Simulation summary

Within r²SCAN+D4, C3H3S2I (Cmcm) is found to have a D_calc of 2.12 g cm⁻³ and a decomposition energy ΔEd (compound minus competing phases) of 178 meV atom⁻¹.
Experimentally, CuBr (F-43m) has a band gap of 3.08 eV (direct). Within r²SCAN0, CuBr (P63mc) is found to have a calculated E_gap of 3.2 eV.
Ni4O5 (P-3m1) was studied in r²SCAN, where its largest site-resolved magnetic moment equals 1.55 Bohr magnetons, its magnetisation μ0M equals 0.00 T, its magnitude of the spin polarisation P at the Fermi energy equals 0.0 % and its ferromagnetic stabilization energy relative to the lowest competing magnetic order equals -68.6 meV per magnetic atom.
Ni2RbSe3 (R-3m) was studied in HSE06, where its calculated Eg (direct) equals 1.09 eV.
Experiment gives Na2Te (Fm-3m) a volume of 32.60 Å³/atom (diffraction). Na2Te (Fm-3m) was studied in PET-OMat-S (machine-learned potential), where its mean atomic volume equals 33 Å^3/atom.
K2Nb2WO9 (Cm) was studied in r²SCAN, where its net magnetic moment μ equals 0.0 μB/atom.
AlBP2 (P-4m2) (under biaxial strain of -2.25% in the (110) plane, other dimensions fixed) was studied in GGA-PBE (remark: without LO-TO splitting), where its top zone-centre optical mode equals 683 cm⁻¹.
Within r²SCAN, SnCaP2 (I-42d) is found to have a D_calc of 3.40 g cm⁻³, a decomposition energy ΔEd (compound minus competing phases) of 124 meV atom⁻¹ and an E_coh of 3.63 eV atom⁻¹.
Within PBE+D3(BJ), an isolated sheet of Bi2Cu3 (P-3m1) (number of layers: 3) is found to have a cleaving energy of 0.9 J/m².
Ag4NbS2 (P321) was studied in r²SCAN+rVV10, where its width of the energy window where the principal components of Re ε differ in sign equals 0.28 eV, its chroma equals 3, its CIELAB lightness equals 70, its color coordinate a* equals 3, its CIE b* equals 2 and its lowest plasma energy Ep over electric-field directions equals 1.78 eV.
Th2N2Te (I4/mmm) was studied in HSE06, where its net magnetic moment μ equals 0.0 μB/atom.
Within PBEsol with the coupling to phonons, AlTiZr2H (P4/mmm) is found to have an electronic heat capacity coefficient γel of 15.36 mJ/(mol K²).
Na7H2P3O12 (Pmn21) was studied in r²SCAN, where its high-frequency dielectric constant ε∞ (r2SCAN) equals 2.13.
Experimentally, CoAl (CsCl type, Pm-3m) at ambient pressure has a = 2.85 Å. Experimentally, CoAl (Pm-3m) at ambient pressure has a density of 6.07 g/cm³ (pycnometric). Within GGA-PBEsol, B2 CoAl (Pm-3m) (at 12 GPa) is found to have a lattice constant a of 2.771 angstrom, a D_calc of 6.708 g cm⁻³, a mean nearest-neighbour (NN) spacing of 2.399 angstrom, a minimum distance from Al to its nearest neighbors of 2.399 angstrom, a largest Al–ligand distance in the first coordination shell of 2.399 angstrom and a relative change in volume ΔV/V0 of -5.341 %.
NiCN2 (Pnnm) was studied in r²SCAN+rVV10, where its largest site-resolved magnetic moment equals 1.53 Bohr magnetons, its magnetisation μ0M equals 0.00 T and its ferromagnetic stabilization energy relative to the lowest competing magnetic order equals -74.2 meV per magnetic atom.
epsilon-MoO3 was studied in r²SCAN+D4, where its net magnetic moment μ equals 0.0 μB/atom.
Within GGA-PBEsol, Th3YC3O (Pm-3m) is found to have an electron-phonon-coupling-weighted log-average phonon energy of 27.3 meV, a clean-limit London penetration depth of 81 nm, a clean-limit coherence length of 41 nm, a spread of SC gap Δ(k) over the FS of 36 % and a λ⟨ω²⟩ of 753 meV².
NaCsTe (Pnma) was studied in G0W0 with spin-orbit coupling, where its calculated E_gap equals 3.7 eV.
Within HSE06, CuI3 (Cm) is found to have a calculated E_gap of 1.3 eV.
B2 PdCu was studied in r²SCAN, where its electron-phonon coupling parameter equals 0.095 and its average distance an electron travels between collisions at 300 K equals 34.72 nm.
Within r²SCAN, PtMg7SrBa (P4mm) is found to have a D_calc of 3.47 g cm⁻³, an E_coh of 2.33 eV atom⁻¹ and a total DOS at the Fermi energy of 0.66 per eV per atom.
As measured, Fe2TiO5 (Cmcm) has a volume of 11.32 Å³/atom (diffraction). Fe2TiO5 (Cmcm) was studied in rigid-ion Morse (force field) (remark: not the ground state), where its mean atomic volume equals 11 Å^3/atom.
Within GGA-PBEsol, Ga3PSb2 (Imm2) (-2.4% biaxial strain in the (010) plane) is found to have a lowest zone-centre optic mode frequency (negative when imaginary) of 51.94 cm⁻¹.
Within revPBE+D3(BJ), BaAlSiH (P3m1) is found to have a mean atomic volume of 20 Å^3/atom.
Within r²SCAN+U, 2H delafossite CoAgO2 is found to have a net magnetic moment μ of 0.0 μB/atom.
HfTi2CN2 (I4/mmm) was studied in vdW-DF-cx, where its mean density of states in a window of roughly ±0.2 eV centred on EF equals 0.368 states/eV per atom.
CdSeO3 (R-3c) was studied in r²SCAN+D3(BJ), where its mean density of states in a window of roughly ±0.2 eV centred on EF equals 0.708 states/eV per atom.
Within r²SCAN, Pt2Sc7Te2 (Imm2) is found to have a D_calc of 6.45 g cm⁻³, a decomposition energy ΔEd (compound minus competing phases) of 0 meV atom⁻¹, an E_coh of 5.08 eV atom⁻¹ and a total DOS at the Fermi energy of 0.74 per eV per atom.
RhSb2 (Pa-3) was studied in r²SCAN, from the optical spectrum, where its plasma frequency of the Drude term equals 3.32 eV.
In experiments on K2Te (Fm-3m), the volume is 45.15 Å³/atom (diffraction). antifluorite K2Te was studied in PBE+D3(BJ), where its mean atomic volume equals 45 Å^3/atom.
Within r²SCAN, Sc7Cl10 (C2/m) is found to have a net magnetic moment μ of 0.0 μB/atom.
Within PET-OMat-S (machine-learned potential), ZnGeN2 (R-3m) is found to have a lowest zone-centre optic mode frequency (negative when imaginary) of 87.17 cm⁻¹.